DFT results

Sc₂InN₃ (space group I4/mmm), uniaxial strain ∥ [001]: +1.2%
functional: PBEsol on HSE06 bands + spin-orbit coupling
remark: doubtful
300 K hole mobility μp, avg. over crystal directions: 152.8 cm²/Vs
average μh normal to the stress axis at 300 K: 228.7 cm²/Vs

Al₂AsSb (space group P-4m2), (001) plane strained biaxially by -0.75%
functional: PBEsol on HSE06 bands + spin-orbit coupling
remark: doubtful
300 K hole mobility μp, avg. over crystal directions: 617.2 cm²/Vs
in-plane averaged hole mobility μh (strained plane, T = 300 K): 709.0 cm²/Vs
out-of-plane hole mobility at 300 K (normal to the strain plane): 433.7 cm²/Vs

Mg₂Si (space group Fm-3m)
functional: PBEsol on HSE06 bands + spin-orbit coupling
remark: doubtful
300 K hole mobility μp, avg. over crystal directions: 156.4 cm²/Vs
lab value: hole mobility = 65 cm²/(V s) (300 K, Hall mobility)